DFT results

Crystal & Space group & Case & Functional & Remark & Result & experiment \\
\hline
Sc2Rh5InSi2 & P4/mbm & - & r2SCAN & - & energy above the hull (EAH) 4 meV/atom; cohesive energy Ec 5.70 eV per atom; density of states at the Fermi level 0.36 per eV per atom; bare electronic specific heat coefficient γ 8.4 mJ/(mol K²); ρ 8.27 g/cm3 & - \\
La3FeSn & P4mm & - & r2SCAN & - & energy above the hull (EAH) 95 meV/atom; cohesive energy Ec 4.29 eV per atom; density of states at the Fermi level 0.49 per eV per atom; bare electronic specific heat coefficient γ 5.75 mJ/(mol K²); ρ 6.79 g/cm3; E_form (SOC) -0.349 eV per atom & - \\
Cu2O4PdPt & P2/m & under uniaxial strain of -1% in the [001] direction & PBEsol+DMFT & - & Sommerfeld parameter γ 35.208 mJ/(mol K²) & - \\
FeTi4 & I4/m & - & r2SCAN & - & energy above the hull (EAH) 42 meV/atom; cohesive energy Ec 4.73 eV per atom; density of states at the Fermi level 1.12 per eV per atom; bare electronic specific heat coefficient γ 13.25 mJ/(mol K²); ρ 5.29 g/cm3 & - \\
FeSiTb & P4/nmm & - & r2SCAN & - & energy above the hull (EAH) 53 meV/atom; density of states at the Fermi level 0.77 per eV per atom; bare electronic specific heat coefficient γ 5.43 mJ/(mol K²); ρ 7.37 g/cm3; net non-4f magnetic moment 0.00 μB per formula unit & - \\
NiSe2 & Pbca & in the PdSe2 lattice & PBEsol+DMFT & - & Sommerfeld parameter γ 9.219 mJ/(mol K²) & unstrained NiSe2 (Pa-3): Sommerfeld coefficient 8.49 mJ/(mol K²) (by heat capacity) \\
RuAsP & P2/m & - & r2SCAN & - & Cv (T = 50 K) 7.5 J/(mol K); Cv (T = 100 K) 30.3 J/(mol K); Cv (T = 200 K) 56.4 J/(mol K); Cv (T = 298 K) 65.4 J/(mol K); Cv (T = 600 K) 72.3 J/(mol K); Cv (T = 1000 K) 73.8 J/(mol K) & - \\
MgO4Ru & P2/c & - & PBEsol+DMFT & - & Sommerfeld parameter γ 13.284 mJ/(mol K²) & - \\
SrCaAg & Cmcm & - & r2SCAN & - & energy above the hull (EAH) 73 meV/atom; cohesive energy Ec 2.39 eV per atom; density of states at the Fermi level 0.81 per eV per atom; bare electronic specific heat coefficient γ 5.70 mJ/(mol K²); ρ 3.82 g/cm3 & - \\
Hf2NPd & P6_3/mmc & - & PBEsol+DMFT & - & Sommerfeld parameter γ 7.260 mJ/(mol K²) & - \\
amorphous Sn70Si21Ga9 oxide & - & - & r2SCAN+rVV10 & a learned potential made the glass & phonon contribution to the entropy at 300 K 2.24 k_B per atom; ZPE 76.4 meV/atom & - \\
BiInNi & F-43m & in the InNiSb lattice & PBEsol+DMFT & - & Sommerfeld parameter γ 3.000 mJ/(mol K²) & - \\